Simulation summary

| compound | symmetry | system | functional | remark | result | expt. |
|---|---|---|---|---|---|---|
| 1T-PdTe₂ | - | - | vdW-DF-cx | - | density 8.29 g/cm^3; energy above the convex hull of competing phases -45 meV per atom; Fermi-level density of states 0.50 per eV per atom | density 8.29 g/cm³ (CdI2 type, polycrystal) |
| thortveitite-type In2Ge2O7 | C2/m | (110) surface, 16.0 Å film | HSE06@PBE | - | theoretical energy gap 3.18 eV | bulk In2Ge2O7 (C2/m): band gap 4.43 eV |
| trigonal PdPtSn₂ | #164 | - | GGA-PBEsol | - | ρ × λ (directional average) 9.864 10⁻¹⁶ Ω m²; resistivity–mean free path product in the basal plane 8.021 10⁻¹⁶ Ω m²; ρλ along the c-axis 18.26 10⁻¹⁶ Ω m²; Poisson's ratio ν_H in the Hill approximation 0.364; polycrystalline longitudinal elastic wave velocity v_l 4.068 km/s; v_t (polycrystal) 1.881 km/s | - |
| trigonal MnRhBi₂ | #164 | - | r2SCAN+rVV10 | - | density 10.71 g/cm^3; E_coh 3.77 eV per atom; Fermi-level density of states 0.391 per eV per atom | - |
| rhombohedral TbBiTe₃ | #166 | - | r2SCAN+rVV10 | - | density 7.13 g/cm^3; energy above the convex hull of competing phases 35 meV per atom | - |
| tetragonal TeO₂ | #138 | - | r2SCAN+rVV10 | - | density 5.18 g/cm^3; energy above the convex hull of competing phases 31 meV per atom; E_coh 3.82 eV per atom | TeO2 (P41212): cohesive energy 241.8 kcal/mol; TeO2 (tetragonal, P41212): density 5.99 g/cm³ (298 K, X-ray density) |
| 475 °C-annealed GaP with an InP content of 45% and magnesium doping of 10^17 cm⁻³ (growth conditions: 1000 °C, anion share 0.8, 10^−1 bar hydrogen) | - | - | VASP (PBEsol) | - | common logarithm of the number of holes per cubic centimeter 16.93; log₁₀ of the solute saturation concentration in cm⁻³ 19.23; supersaturation of the dopant -0.643 eV | - |
| cubic NH₄NaI₂ | #216 | - | r2SCAN+rVV10 | without LO-TO splitting | top zone-centre optical mode 3256 cm-1 | - |
| tetragonal MnFe | #123 | - | r²SCAN | - | E_f 0.06 eV per atom | - |
| tetragonal TaNbN | #129 | - | r²SCAN | - | ab-plane electron-phonon resistivity at 300 K 17.35 μΩ cm; phonon-limited electrical resistivity ρ_c at 300 K 89.38 μΩ cm; electron-phonon coupling constant λ 0.591; conduction-electron mean free path at 300 K 4.551 nm | - |
| cubic PbF₂ | - | - | GLLB-SC | - | theoretical energy gap 7.24 eV | band gap 5.0 eV (CaF2 type, approximate) |
| NaTaS3 | Pnma | - | r²SCAN | - | density 4.97 g/cm^3; energy above the convex hull of competing phases 91 meV per atom; E_coh 4.72 eV per atom | - |
| trigonal FeCoSi | #164 | transition: Curie | PBE force theorem | - | θ_CW (magnetic force theorem) 930 K; magnon bandwidth W (force theorem) 581 meV; D_sw (magnetic force theorem) 414 meV Å² | - |
| cubic MgPtTe | #216 | - | HSE | - | theoretical energy gap 0.00 eV | - |
| Ga3N2P | Imm2 | - | GGA-PBEsol | doubtful: the gap is so narrow that the bands may be crossed or inverted | theoretical energy gap 0.06 eV | - |
| cubic LiRhAl₂(110) slab | #225 | 10.6 Å film | r²SCAN | - | near-Fermi-level density of states (DOS, window half-width ≈ 0.2 eV) 0.396 states/eV per atom | - |
| Sr2ZrCl8 | C2/c | - | r2SCAN+rVV10 | - | density 3.05 g/cm^3; E_coh 4.39 eV per atom | - |
| tetragonal AgAuI₂ | #140 | - | GGA-PBEsol | - | near-Fermi-level density of states (DOS, window half-width ≈ 0.2 eV) 0.607 states/eV per atom | - |
| Ti2Cu5In | P4/mmm | - | r²SCAN | - | density 7.99 g/cm^3; E_coh 4.02 eV per atom; Fermi-level density of states 0.43 per eV per atom | - |
| tetragonal HgSe | #86 | - | r2SCAN+rVV10 | - | density 7.77 g/cm^3; energy above the convex hull of competing phases 92 meV per atom; E_coh 1.88 eV per atom | HgSe (F-43m): density 8.25 g/cm³ (300 K), cohesive energy 1.82 eV per atom (298 K) |
| cubic BP | - | at 10 GPa | r²SCAN | - | atomic volume 11.0 Å³/atom | BP (F-43m) at ambient pressure: volume 11.68 Å³/atom (diffraction) |
| rutile MgF2 | P42/mnm | -2% uniaxial strain along [001] | LAK | - | atomic volume 10.6 Å³/atom | unstrained MgF2 (P42/mnm): volume 10.88 Å³/atom (diffraction) |
| trigonal Sn₃SeTe₂(101̄0) slab | #164 | 7.6 Å film | MACE-MPA-0 (machine-learned potential) | - | specific surface energy 0.24 J/m² | - |
| Sr5Au4Te3 | P-3m1 | - | r2SCAN+rVV10 | - | lowest plasma energy ħω_p over all polarisations 0.06 eV; solar absorptance of a flat surface 66 % | - |
| perovskite CsCdF₃ | - | -1% biaxial strain in the (001) plane | r²SCAN | - | density 5.629 g/cm^3; average nearest-neighbor distance 2.413 Å; minimum distance from F to its nearest neighbors 2.221 Å; largest F–ligand distance in the first coordination shell 2.259 Å; out-of-plane strain ε_⊥ for the (001) orientation 0.682 % | unstrained CsCdF3 (perovskite (cubic), Pm-3m): density 5.639 g/cm³ (298 K, X-ray) |
| orthorhombic Ga(001) slab | #64 | 11.6 Å film | rSCAN | - | theoretical energy gap 0.00 eV | bulk Ga (Cmce): band gap 0 eV (a metal, no gap) |
| rhombohedral K₂ThAs₂O₆ | #166 | - | r2SCANh | - | theoretical energy gap 5.00 eV | - |
| orthorhombic Cs₂CuBi | #63 | - | HSE | - | theoretical energy gap 1.35 eV | - |
| monoclinic RbNaSiO₃ | #4 | - | r²SCAN | - | atomic volume 14.7 Å³/atom | - |
| trigonal NaLaCdF₆ | #143 | - | HSE | - | theoretical minimum direct band gap 7.30 eV; density 5.38 g/cm^3; energy above the convex hull of competing phases 19 meV per atom | - |
| Al | Fm-3m | - | LDA | doubtful | near-Fermi-level density of states (DOS, window half-width ≈ 0.4 eV) 0.408 states/eV per atom | - |
| rhombohedral TaS₂ | #166 | two-dimensional crystal, 1 layer | PBE+D3(BJ) | - | cleavage energy E_cl 0.53 J/m² | - |